First-principles data

- Y3AuO (space group Cmcm): r2SCAN (remark: metallic, and in good metals electrons carry most of the heat) K/μ 2.10, longitudinal wave speed cL 4.44 km s⁻¹, shear wave velocity 2.40 km s⁻¹, vm 2.68 km s⁻¹, TD 288 K, minimum lattice thermal conductivity 0.67 W m⁻¹ K⁻¹
- SrCaF4 (space group R-3m): r2SCAN B0 81 GPa
- TiCuAl (space group P-62m): r2SCAN ρλ figure of merit along the worst transport axis 20.5 ×10⁻¹⁶ Ω m²
- Cs3CaCd2Br9 (space group P-3m1): r2SCAN+rVV10 electron effective mass 0.30 m_0
- silicon carbide (SiC) (space group P3m1), under uniaxial strain of -2% in the [1-100] direction: PET-OMAD-S (machine-learned potential) E_strained − E_unstrained 5.699 meV atom⁻¹, uniaxial stress (tension positive) -8.848 GPa
- Rb3H2I3 (space group P-1): r2SCAN+rVV10 electron effective mass 0.50 m_0
- Y5In (space group Cm): r2SCAN electron population outside the atomic regions per formula unit 0.26
- C18H15NO5 (space group Cc): r2SCAN+rVV10 C 2p orbital occupancy per atom 2.7, occupied C 2p band center relative to the valence band maximum -5.46 eV, H 1s orbital occupancy per atom 0.7, occupied H 1s band center relative to the valence band maximum -5.93 eV, O 2p orbital occupancy per atom 4.4, occupied O 2p band center relative to the valence band maximum -5.19 eV
- Rb3Eu(BO3)2 (space group Pnnm): r2SCAN electron effective mass 7.60 m_0
- Li2CdSn (space group F-43m): HSE06 Poisson's ratio (Voigt–Reuss–Hill average) 0.247
- CaIn2P2 (space group R-3m): r2SCAN+rVV10 shifted to the HSE06 gap refractive index for 589 nm light polarised normal to the c axis 3.59, refractive index nc at 589 nm 3.94
- corundum-type gallium oxide: r2SCAN mean linear CTE at 300 K 7.0 10⁻⁶/K, average linear thermal expansion coefficient between 300 and 1000 K 8.6 10⁻⁶/K, mean linear CTE at 300 K (full QHA) 7.2 10⁻⁶/K, thermodynamic Gruneisen parameter (300 K) 1.51, thermal pressure slope αV·KT at 300 K 4.8 MPa/K, zero-point volume expansion 0.78 % of volume; vs experiment: linear thermal expansion coefficient = 11 10⁻⁶/K (α (corundum), powder, along c)
- (10-1)-oriented Ca2RhNbO6 surface (space group P2_1/c), 2 O termination above O, from the bulk band edges: HSE06 surface EA 3.15 eV
- Rb2Pd(IO3)6 (space group R-3): r2SCAN mean atomic volume 16.0 A^3/atom
- Cd4SeS3 (space group R3m): r2SCAN+rVV10 shifted to the HSE06 gap refractive index for 589 nm light polarised normal to the c axis 2.54, refractive index nc at 589 nm 2.62; vs experiment: CdSe0.25S0.75 (alloy, P63mc): refractive index = 2.32 (film, transmission)
- Cs2Ni3Te4 (space group Fmmm): r2SCAN+rVV10 average QTAIM charge of Cs 0.75 e, average QTAIM charge of Ni 0.06 e, average QTAIM charge of Te -0.42 e
- lapieite (CuNiSbS3): r2SCAN shear modulus of elasticity 26.6 GPa, modulus of elasticity 68.9 GPa, Poisson's ratio 0.29, ρ 5.02 g/cm3, bulk modulus −V(∂P/∂V) 53.9 GPa, elastic anisotropy (universal index) 0.44; vs experiment: density = 4.966 g/cm³ (lapieite, calculated from X-ray cell)
- Y4AlTeSe2 (space group P2/m): r2SCAN+rVV10 mean atomic volume 26.0 A^3/atom
- C12H11Cl3CoN6 (space group P-1), P = 0.5 GPa: r2SCAN+D3(BJ) mean atomic volume 11.3 A^3/atom; vs experiment: C12H11Cl3CoN6 (P-1) at ambient pressure: volume = 11.87 Å³/atom (100 K, diffraction)
- Ti2TaAl3 (space group Cmmm): r2SCAN average QTAIM charge of Ti 0.91 e, average QTAIM charge of Ta -0.72 e, average QTAIM charge of Al -0.37 e
- Ag2Ir2O5 (space group C2/m): r2SCAN (remark: the magnetic order is undecided) max. atomic moment 0.11 μ_B, magnetization 0.01 T, abs(P(EF)) 19 %, energy of the lowest non-ferromagnetic order relative to the ferromagnetic state 1 meV per magnetic atom
- Mn2Fe3 (space group Fmmm), P = 6 GPa: HSE06 (remark: doubtful: it relaxed to a cell whose proportions differ from the given one's by over 8%) mean atomic volume 13.6 A^3/atom
- YTlSSe (space group P-6m2): GLLB-SC (remark: doubtful) electron effective mass 0.53 m_0
- Ag2CdSiTeSe3 (space group Cm), substitutional Tm impurity at the Cd site, under the most favorable growth conditions for the defect: r2SCAN+rVV10 with HSE06 band edges ΔHf (EF = E_VBM + Eg/2) 1.41 eV